Calculations on GaAlNa2S4 (I-4, no. 82) with DFT-LDA (remark: without LO-TO splitting) yield a highest Γ-point phonon frequency of 459 cm^-1.

With GFN1-xTB (tight binding), we obtain for Ga4NPAs2 (P-42m, no. 111) (remark: without LO-TO splitting) a highest Γ-point phonon frequency of 323 cm^-1.

Calculations on CaSi2 (P6/mmm, no. 191) (in the BaSi2 lattice) with HSE06 hybrid DFT (remark: without LO-TO splitting) yield a highest Γ-point phonon frequency of 442 cm^-1. Experimentally, unstrained CaSi2 (layered Zintl phase, R-3m) has a highest zone-centre phonon of 415 cm⁻¹ (powder, Raman spectroscopy).

With HSE06 hybrid DFT, we obtain for AlZn3Ni4 (I4/mmm, no. 139) (at 7.5 GPa) (remark: without LO-TO splitting) a highest Γ-point phonon frequency of 349 cm^-1.

Calculations on Ga2AsS4 (P4/nnc, no. 126) with r2SCAN meta-GGA (remark: has imaginary modes; without LO-TO splitting) yield a highest Γ-point phonon frequency of 407 cm^-1.

Calculations on spinel LiTi2O4 (Fd-3m) with r2SCANh (remark: without LO-TO splitting) yield a highest Γ-point phonon frequency of 649 cm^-1. In experiments on LiTi2O4 (Fd-3m), the highest zone-centre phonon is 625 cm⁻¹ (at 294 K, by Raman scattering, on a single-crystalline film).

With r2SCAN meta-GGA, we obtain for HfCu2Bi2O4Se2 (I4/mmm, no. 139) (remark: has imaginary modes; without LO-TO splitting) a highest Γ-point phonon frequency of 607 cm^-1.

Calculations on ScInS3 (P21/m) with r2SCAN meta-GGA (remark: without LO-TO splitting) yield a highest Γ-point phonon frequency of 369 cm^-1.

With r2SCAN meta-GGA, we obtain for In2MgP2 (P6_3/mmc, no. 194) (remark: without LO-TO splitting) a highest Γ-point phonon frequency of 300 cm^-1.

With DFT (PBEsol), we obtain for calcite-type CdCO3 (at 3 GPa) (remark: without LO-TO splitting) a highest Γ-point phonon frequency of 1408 cm^-1. As measured, CdCO3 (R-3c) at ambient pressure has a highest zone-centre phonon of 1393 cm⁻¹ (powder, Raman at ambient conditions).

Calculations on Ga2InB2N5 (R3m, no. 160) (at 1.5 GPa) with DFT (PBEsol) (remark: without LO-TO splitting) yield a highest Γ-point phonon frequency of 1231 cm^-1.

Calculations on Au2MnMg (Fm-3m, no. 225) with DFT (PBEsol) (remark: without LO-TO splitting) yield a highest Γ-point phonon frequency of 259 cm^-1.

Calculations on Al2In3Sb2As3 (R3m, no. 160) (uniaxial strain ε = +2% along [1-100]) with r2SCAN meta-GGA (remark: without LO-TO splitting) yield a highest Γ-point phonon frequency of 356 cm^-1.

With rVV10, we obtain for VSn2S3Se3 (R3) (+2.4% biaxial strain in the (0001) plane, other dimensions held) (remark: without LO-TO splitting) a highest Γ-point phonon frequency of 342 cm^-1.

Calculations on Co2Cu2TeO6 (C2/m, no. 12) with MACE-MPA-0 (machine-learned potential) (remark: without LO-TO splitting) yield a highest Γ-point phonon frequency of 589 cm^-1.

With r2SCAN+rVV10, we obtain for P2TeS6 (R3, no. 146) (remark: without LO-TO splitting) a highest Γ-point phonon frequency of 568 cm^-1.